{"compound": "D019 TiAl3", "method": "PBEsol+DMFT", "Sommerfeld coefficient γ [mJ/(mol K²)]": 7.712}
{"compound": "Mn3P", "space_group": "I-4", "method": "PBEsol+DMFT", "Sommerfeld coefficient γ [mJ/(mol K²)]": 26.840, "expt.": "Sommerfeld coefficient 104 mJ/(mol K²)"}
{"compound": "VW4", "space_group": "R-3m", "method": "PBEsol+DMFT", "Sommerfeld coefficient γ [mJ/(mol K²)]": 5.290}
{"compound": "SrNi2SiGe", "space_group": "Fmm2", "method": "PBEsol+DMFT", "Sommerfeld coefficient γ [mJ/(mol K²)]": 8.080}
{"compound": "Ni3Sb", "space_group": "Pm-3m", "method": "PBEsol+DMFT", "Sommerfeld coefficient γ [mJ/(mol K²)]": 15.256}
{"compound": "MgRhNiIn", "space_group": "F-43m", "method": "PBEsol+DMFT", "Sommerfeld coefficient γ [mJ/(mol K²)]": 7.948}
{"compound": "Pt4NiAl4Co", "space_group": "Amm2", "method": "PBEsol+DMFT", "Sommerfeld coefficient γ [mJ/(mol K²)]": 23.79}
{"compound": "CoNiGa2", "space_group": "P4/mmm", "method": "PBEsol+DMFT", "Sommerfeld coefficient γ [mJ/(mol K²)]": 11.980}
{"compound": "TiNbN", "space_group": "P4/nmm", "method": "PBEsol+DMFT", "Sommerfeld coefficient γ [mJ/(mol K²)]": 3.138}
{"compound": "TaWMo2P4", "space_group": "Amm2", "method": "PBEsol+DMFT", "Sommerfeld coefficient γ [mJ/(mol K²)]": 7.480}
{"compound": "Ti3TaTl2C2", "space_group": "P3m1", "system": "4.5 GPa", "method": "PBEsol+DMFT", "Sommerfeld coefficient γ [mJ/(mol K²)]": 7.312}
{"compound": "Pt2VS6", "space_group": "C2/m", "system": "using the Pt2TaS6 cell parameters", "method": "PBEsol+DMFT", "Sommerfeld coefficient γ [mJ/(mol K²)]": 39.942}